Task: estimate the r²SCAN result for Cd₂SrWO₆ (No. 12).
Answer: volume 13.8 Å³/atom

Q: What does r²SCAN+U give for a statistically disordered mixed crystal of Mg₀.₅Ni₁.₅GeO₄ (No. 227)?
A: The volume is 10.0 Å³/atom.

Task: estimate the r²SCAN+rVV10 result for LaSCl (No. 129).
Answer: volume 27.0 Å³/atom
In the lab, LaSCl (Pbcm) shows a volume of 28.01 Å³/atom (diffraction).

Task: estimate the r²SCAN+SOC result for V8Pd (I4/mmm) (at 4.5 GPa).
Answer: volume 13.1 Å³/atom

Q: What does r²SCAN give for RbReCl₆ (No. 148)?
A: The volume is 27.1 Å³/atom.

Task: estimate the r²SCAN result for LaZnSn₂ (No. 129).
Answer: volume 26.0 Å³/atom

Task: estimate the MS0 result for B₃AlP₃As (No. 38).
Answer: volume 14.4 Å³/atom

Q: What does r²SCAN give for NaGeBO4 (I-4)?
A: The volume is 11.4 Å³/atom.